DFT results

We ran r2SCAN on Ag₃Mo₃O₉(AsO₄) (P-1) and found that its average net Bader charge per Ag atom is 0.80 e, its average net Bader charge per Mo atom is 2.79 e, its average net Bader charge per As atom is 2.83 e and its average net Bader charge per O atom is -1.05 e.
When Y₂Cu₂O₂TeSe (P4mm) is calculated with r2SCAN, the position of the strongest Raman peak is 61 1/cm, the percent area of the most intense Raman band is 36, the Raman scattering efficiency S of the strongest mode is 790 ×10⁻⁹ per cm per sr, the differential Raman cross section per unit volume summed over all lines is 2200 ×10⁻⁹ per cm per sr and the average ion-clamped dielectric constant is 7.51.
We ran r2SCAN on LiInRh₄O₈ (F-43m) (remark: signs depend on the cell's orientation) and found that its ionic contribution to the electro-optic coefficient r41 is -0.18 pm/V.
When NaLiSnF₆ (P-31c) is calculated with r2SCAN shifted to the HSE06 gap, the static index of refraction (electronic only) is 1.40, the high-frequency dielectric constant ε∞ is 1.96, the refractive index at 589 nm is 1.41, the static electronic birefringence is 0.018, the optical anisotropy Δn (589 nm) is 0.018 and the Abbe coefficient is 91.
When the Ni(111)/TaN-terminated Ta₂N(−12−11) interface is calculated with r2SCAN+rVV10 (remark: this method failed its lab check), the interface separation energy is 4.47 J/m², the Wad (capped at 2γ_metal) is 4.47 J/m² and the wetting angle is 36 degrees.
We ran HSE06 on SnZn4Se5 (Imm2) (+1% biaxial strain in the (001) plane, other dimensions held) and found that its theoretical min. direct gap is 1.833 eV.
When TiCoIrPt (Pmmm) is calculated with r2SCAN, the Pt 5d orbital occupancy per atom is 8.9 and the occupied Pt 5d band center relative to the Fermi level is -4.25 eV.
When conduction electrons in gallaborane (C2/c) is calculated with r2SCAN + SOC, the peak relaxation-time-normalized power factor at room temperature is 9.6 ×10¹⁰ W/(m K² s), the peak relaxation-time-normalized power factor at 600 K is 23 ×10¹⁰ W/(m K² s) and the peak relaxation-time-normalized power factor at 900 K is 29 ×10¹⁰ W/(m K² s).
When PmYNb2O8 (I-4) is calculated with r2SCAN, the conduction-band density-of-states effective mass is 9.1 mₑ, the CB effective density of states at room temperature is 6.9e+20 per cm³, the energy offset of the second conduction band from the first is 0.04 eV, the valence-band hole effective mass is 2.9 mₑ, the density-of-states mass md* for holes is 6.1 mₑ and the VB effective density of states at room temperature is 3.8e+20 per cm³.
When largely disordered Al₃Ti/a-HfO₂, with 7 interfacial O atoms per nm² is calculated with r2SCAN with HSE06 band edges (remark: a learned potential made the glass; doubtful), the Schottky barrier to the valence band is 4.40 eV.
We ran HSE06 on Li₃NbS₄ (P-43m) and found that its theoretical minimum direct band gap is 4.07 eV and its theoretical Eg^SOC is 3.79 eV.
When K₂Cd₃Te₄ (Pnma) is calculated with r2SCAN+rVV10, the K 3p orbital occupancy per atom is 6.0, the mean energy of the filled potassium 3p states measured from the valence band edge is -13.82 eV, the Cd 4d orbital occupancy per atom is 10, the mean energy of the filled cadmium 4d states measured from the valence band edge is -8.14 eV, the Te 5s orbital occupancy per atom is 1.9 and the mean energy of the filled tellurium 5s states measured from the valence band edge is -10.28 eV.
When BaLuCuS₃ (Cmcm) is calculated with r2SCAN, the Lu NQCC (absolute value) is 291 MHz, the highest NQR transition frequency for Lu is 62.2 MHz, the electric field gradient Vzz at Cu is -1.30 ×10²¹ V/m², the Cu-site field-gradient asymmetry parameter is 0.61, the Cu NQCC (absolute value) is 6.94 MHz and the highest NQR transition frequency for Cu is 3.68 MHz.
When manganese thiochromite (C2/m) is calculated with r2SCAN+rVV10, the maximum magnetic moment on an individual atom is 4.20 Bohr magnetons, the volume magnetization μ0M is 0.00 T and the E(lowest non-FM order) − E(FM) is -64 meV per magnetic atom. As measured, MnCr2S4 (Fd-3m) has an ordered moment of 4.7 μB (powder, for Mn, 4.2 K, neutron diffraction) and a net moment of 0.176 μB/atom (roughly, in a non-collinear structure of the Yafet–Kittel type, at 1.8 K, by SQUID magnetometry, on a single crystal).
We ran r2SCAN+rVV10 on P6₃cm YInO₃(11-20) deposited on I-42d CdGeAs₂(100) and found that its work of separation per unit area is 0.88 J/m², its shortest nearest-neighbor distance across the interface is 1.80 Å and its interfacial dipole shift is -0.39 eV.
When the Al₃Sc(111)/corundum-structured Al₂O₃(01−12) interface is calculated with r2SCAN+rVV10 (remark: this method failed a lab check: a work of adhesion's change between two substrates), the interface separation energy is 1.25 J/m², the Wad (capped at 2γ_metal) is 1.25 J/m² and the wetting angle is 99.8 degrees.
When CaCuSbTe₃ (P2₁/m) is calculated with r2SCAN+rVV10, the pressure coefficient of the band gap dE_g/dP is 77.7 meV/GPa, the theoretical volumetric deformation potential of the energy gap is -3.05 eV, the theoretical change in the smallest direct energy gap per unit volumetric strain is -3.29 eV and the hydrostatic bulk modulus is 39.3 GPa.
We ran r2SCAN+U and HSE06 on Sr2YCu2CoO7 (Ima2) (remark: signs depend on the cell's orientation) and found that its piezoelectric stress constant (e15) is 0.20 C m⁻², its piezoelectric stress constant (e24) is 0.08 C m⁻², its piezoelectric stress constant (e31) is 0.28 C m⁻², its piezoelectric stress constant (e32) is -0.03 C m⁻² and its piezoelectric stress constant (e33) is -0.46 C m⁻².
When P63/mmc Tl(0001) on Fm-3m Rb2Te(111) is calculated with r2SCAN+rVV10 with HSE06 band edges (remark: this method failed a lab check: a barrier's change between two metals on one substrate), the Schottky barrier to the conduction band is 0.914 eV and the Schottky barrier to the valence band is 1.61 eV.
When Dy₃WO₆(BO₃) (P6₃) is calculated with r2SCAN (remark: signs depend on the cell's orientation), the electronic term of the EO tensor element r33 is 0.23 pm/V, the electronic term of the EO tensor element r13 is -0.04 pm/V, the electronic term of the EO tensor element r41 is 0.00 pm/V and the electronic term of the EO tensor element r51 is -0.04 pm/V.
When Nb2Ru3Ge2 (R3m) (at 600 K) is calculated with r2SCAN, the frequency below which phonons contribute 50% of κL in 100 nm grains is 111 1/cm and the frequency below which phonons contribute 90% of κL in 100 nm grains is 207 1/cm.
We ran r2SCAN on ZnS(001) covered by YIr and found that its interfacial energy is -0.84 J/m².
We ran r2SCAN on Mn₃AlB₄ (Pmmm) and found that its V/N is 8.9 Å^3/atom.
When a (001) film of CdHfF6 (about 8 Å thick) is calculated with HSE06, the theoretical bandgap energy is 7.58 eV.
We ran r2SCAN+rVV10 on LiNpSnCl₆ (P-31c) and found that its E_hull is 82 meV/atom, its E_coh is 3.91 eV atom⁻¹, its D_calc is 3.95 g/cc and its formation enthalpy with spin-orbit coupling is -1.892 eV atom⁻¹.
When Sc2InYN4 (R-3m) is calculated with PET-OMat-S+D3(BJ) (machine-learned potential), the B0 is 181 GPa.
When lithiowodginite (LiTa₃O₈) is calculated with r2SCAN, the F_vib(50 K) is 70 meV/atom, the F_vib(100 K) is 68 meV/atom, the F_vib(200 K) is 60 meV/atom, the F_vib(298 K) is 44 meV/atom, the F_vib(600 K) is -40 meV/atom and the F_vib(1000 K) is -206 meV/atom.
When rock salt barium monoselenide(100) surface (Fm-3m) (BaSe termination above BaSe, from the bulk band edges) is calculated with r2SCAN+rVV10, the conduction band minimum below the vacuum level is 2.32 eV. As measured, BaSe (cubic, Fm-3m) has a surface electron affinity of 0.95 eV (298 K).
We ran r2SCAN+rVV10 on LiCe₂I₆ (P-1) and found that its total magnetic moment per atom is 0.33 μ_B/atom.
We ran HSE06 + SOC on holes in the valence band of PbFCl-type lanthanum oxide chloride and found that its peak relaxation-time-normalized power factor at room temperature is 24 ×10¹⁰ W/(m K² s), its peak relaxation-time-normalized power factor at 600 K is 46 ×10¹⁰ W/(m K² s) and its peak relaxation-time-normalized power factor at 900 K is 58 ×10¹⁰ W/(m K² s).
When Ba₄AgAuO₆ (Cmcm) (300 K) is calculated with r2SCAN, the median MFP of heat-carrying phonons is 35 nm, the thermal-conductivity-weighted median phonon group velocity is 2.1 km s⁻¹ and the κ-weighted median phonon relaxation time is 12 ps.
When Sr₂Au₃GaAl₄ (P-4m2) is calculated with r2SCAN, the DOS(EF) (with SOC) is 0.43 per eV per atom.